YSc2InN4 (space group P4mm); HSE; calculated Eg 1.45 eV
CuBe2GaS4 (space group I-42m); DD-RSH-CAM with spin-orbit coupling; calculated Eg 4.01 eV
NiGe64 (space group R-3m); r²SCAN; calculated Eg 0.09 eV
trigonal Rb3EuV2O8 (space group P-3m1); HSE; calculated Eg 3.45 eV
triclinic Sr2IrBiO6 (space group P-1), using the Ba2IrBiO6 cell parameters; GGA-PBEsol; calculated Eg 0.00 eV
AlBN2 (space group R3m); GW (G0W0@PBEsol); calculated Eg 4.11 eV
tetragonal Gd2Sc2Ge2C (space group I4/mmm); HSE; calculated Eg 0.00 eV
beta-gallium(II) selenide; r2SCAN+D3(BJ); calculated Eg 1.44 eV; vs experiment: band gap = 2.0 eV
orthorhombic ScTeCl (space group Pmmn); HSE; calculated Eg 1.09 eV
trigonal Ba2ZnH6 (space group P-3m1), +2.4% (0001) biaxial strain; DSH; calculated Eg 3.14 eV
cubic Sc3GeC (space group Pm-3m); LDA; calculated Eg 0.00 eV
triclinic BiFeO(AsO4) (space group P-1); HSE; calculated Eg 2.73 eV
hexagonal HfN (hafnium mononitride) (space group P6_3/mmc), (10-10) surface, 10.8 Å thick layer; HSE; calculated Eg 0.00 eV; vs experiment: bulk HfN (Fm-3m): band gap = 0 eV (a metal, no gap)
SrNi2SiGe (space group I4mm); HSE; calculated Eg 0.00 eV
TaRu5 (space group Cmmm); r²SCAN; calculated Eg 0.00 eV
orthorhombic BaSrCdPBi(010) surface (space group Cmc2_1), 17.0 Å thick layer; HISS; calculated Eg 0.42 eV
tetragonal Ce2PS (space group I4_1/amd); r²SCAN; calculated Eg 0.00 eV
orthorhombic ordered Rb0.5Li0.5TaO3 (space group Pmm2), using the KLiTa2O6 cell parameters; WC; calculated Eg 2.10 eV
tetragonal Pt5Pd(110) surface (space group P4/mmm), 7.8 Å thick layer; r2SCAN+SOC; calculated Eg 0.00 eV
rhombohedral BaAlGaB2O7 (space group R3), +1.2% strain applied along the [11-20] axis; HSE; calculated Eg 6.10 eV
InGaIrS5 (space group P2/m), no spin; r2SCAN+rVV10; calculated Eg 0.59 eV
orthorhombic perovskite scandium orthoaluminate; evGW0; calculated Eg 8.17 eV
ScNi4Ga (space group Cmmm); HSE; calculated Eg 0.00 eV
rhombohedral NaSbSe2 (space group R-3m), +1.5% (11-20) biaxial strain; PBEsol+D3(BJ); calculated Eg 0.67 eV; vs experiment: unstrained NaSbSe2 (Fm-3m): band gap = 1.3 eV (298 K, approximate)